## open-framework silicon (Si24), +1.12% shear strain between [010] and [001]
DFT (PBEsol) results
wavenumber of the lowest-lying optical phonon at the Brillouin zone centre (negative if imaginary): 54.77 cm⁻¹

## Na3GaP2 [Ibam, no. 72]
r2SCAN meta-GGA results
E_hull: 0.0 meV/atom
cohesive energy: 2.68 eV per atom
volumetric mass density: 2.46 g cm⁻³

## ordered WTe0.5Se1.5 [P3m1, no. 156]
r2SCAN+rVV10 shifted to the HSE06 gap results
no(589 nm): 4.96
refractive index for 589 nm light polarised parallel to the c-axis: 3.44

## Cu(IO3)(OH) [Pnma]
r2SCAN+rVV10 shifted to the HSE06 gap results
absorption threshold for vertical transitions at α = 1 μm⁻¹: 4.11 eV
calculated absorption threshold measured from the band-gap energy: 0.00 eV
absorption threshold for vertical transitions at α = 10 μm⁻¹: 4.15 eV
direct absorption coefficient at 589 nm: 0.00 per μm
limiting efficiency of a 0.5-micrometre-thick solar cell based on the direct absorption spectrum: 0.0 %

## Pb2IF3 [Cmcm, no. 63]
r2SCAN meta-GGA results
2p orbital population per F atom (occupied states): 5.6
centroid of the occupied F 2p PDOS (E_VBM = 0): -3.70 eV

## antifluorite K2ReCl6 [Fm-3m]
DFT-LDA results
remark: not the ground state
maximum local spin moment: 1.670 μB
experiment: ordered moment = 2.6 μB (for Re, neutron diffraction)

## C8H6Cl2HgN4 [P2/c]
r2SCAN+rVV10 results
me*: 4.00 mₑ

## amorphous Hf0.86Ti0.14O2
r2SCAN+rVV10 results
remark: a learned potential made the glass
specific mass: 8.90 g cm⁻³

## magnesium telluride [R3m, no. 160]
DFT-LDA results
average volume per atom: 33.1 Å3/atom
experiment: MgTe (P63mc): volume = 33.00 Å³/atom (diffraction)

## Ba2Te2S5 [P-1, no. 2]
HSE06 hybrid DFT results
calculated E_gap: 1.14 eV

## FeF2(001) [P4_2/mnm] grown on MgO(100) [Fm-3m], coincidence cell 2
r2SCAN+rVV10 results
ideal work of separation: 1.02 J m⁻²
minimum atom–atom distance between film and substrate: 2.01 Å
interface dipole (ID): 0.824 eV

## BaSrMgBi2 [Cmc21]
r2SCAN+SOC results
remark: The undoped crystal's own electrons and holes change the coefficient by 10 μV/K or more up to 10¹⁹ per cm³ at 600 K and up to 10¹⁹ at 900 K, and the second set's often at heavier doping and lower temperature too. Those values, of which some even have their sign reversed, hang on the gap, and on giving electrons and holes the same relaxation time. r2SCAN usually makes a gap too narrow. HSE06 gives these bands a gap of 0.32 eV
ratio of a-axis electrical conductivity to relaxation time at 300 K without doping: 0.0065 ×10¹⁸ per Ω m s
ratio of a-axis electrical conductivity to relaxation time at 600 K without doping: 0.29 ×10¹⁸ per Ω m s
ratio of a-axis electrical conductivity to relaxation time at 900 K without doping: 1.3 ×10¹⁸ per Ω m s
intrinsic electrical conductivity in the b direction divided by the relaxation time at 300 K: 0.0027 ×10¹⁸ per Ω m s
intrinsic electrical conductivity in the b direction divided by the relaxation time at 600 K: 0.10 ×10¹⁸ per Ω m s
intrinsic electrical conductivity in the b direction divided by the relaxation time at 900 K: 0.44 ×10¹⁸ per Ω m s

## bixbyite indium(III) oxide [Ia-3, no. 206], nearest-neighbor Mo_In–O_i pair
r2SCAN meta-GGA results
metastable (2+/3+) defect level above the top of the valence band: 0.45 eV
metastable (+/2+) defect level above the top of the valence band: 0.20 eV

## HgIn4P4S [R3m, no. 160], C_P, site 3a at 0 0 0.25
HSE06 hybrid DFT results
(0/+) defect level above the top of the valence band: 0.03 eV
(0/+) defect level below the bottom of the conduction band: 1.14 eV
(-/0) defect level above the top of the valence band: 0.04 eV
(-/0) defect level below the bottom of the conduction band: 1.13 eV

## Li8CoO5F [P1, no. 1]
r2SCAN+U results
m*_DOS (electrons): 25 mₑ
effective density of states in the conduction band at 300 K: 3.2e+21 per cm³
ΔE to next CB (same spin): 0.34 eV
separation between the spin-up and spin-down conduction band minima: 0.00 eV
hole effective mass mh*: 18 mₑ
mdh*: 10 mₑ

## kesterite Cu2ZnGeS4 [I-4]
optB88-vdW results
K0: 76 GPa

## MgCu3Au4 [Pmma, no. 51]
r2SCAN meta-GGA results
bare Drude plasma energy: 7.00 eV
minimum unscreened plasma energy over polarizations: 6.84 eV
plasmonic quality factor −ε1/ε2 at 633 nm: 1.6
αs (opaque sample): 21 %
T_lum (film thickness 10 nm): 40 %
spectral width of the hyperbolic regime: 0.00 eV

## YRh5P2 [Immm]
r2SCAN meta-GGA results
principal EFG component Vzz at the Y site: 5.76 ×10²¹ V/m²
η of the EFG at Y: 0.13
principal EFG component Vzz at the P site: 5.03 ×10²¹ V/m²
η of the EFG at P: 0.22

## InAlCrF6 [C2, no. 5]
r2SCAN+U results
average vibrational frequency of the indium atoms: 55 cm⁻¹
average vibrational frequency of the aluminum atoms: 446 cm⁻¹
average vibrational frequency of the chromium atoms: 224 cm⁻¹
average vibrational frequency of the fluorine atoms: 299 cm⁻¹

## MgSiSbP [I2_12_12_1, no. 24]
a fit to the RPA's screening (on r2SCAN's bands) results
screening wave vector: 1.16 Å⁻¹

## SrTaNO2 [Pmc21], +2% uniaxial strain along [010]
TPSS results
average volume per atom: 13.6 Å3/atom

## MnNb4S8 (10-11) surface [P6_3/mmc, no. 194], outermost layer a half layer of S, subsurface Mn, 2 S, 2 S and 4 Nb and, on the other side, outermost layer a half layer of S, subsurface 2 S and 4 Nb
r2SCAN meta-GGA results
mean surface energy γ: 0.88 J m⁻²
azimuthally averaged mean surface stress (tensile > 0): 1.1 N/m

## Ca2Pd3Au3 [Pmmm, no. 47]
r2SCAN meta-GGA results
formation energy from the elements: -0.65 eV per atom

## K2Co3O6 [C2, no. 5]
r2SCAN+U results
first-neighbor distance r(Co–O): 1.89 Å
first-neighbor distance r(K–O): 2.63 Å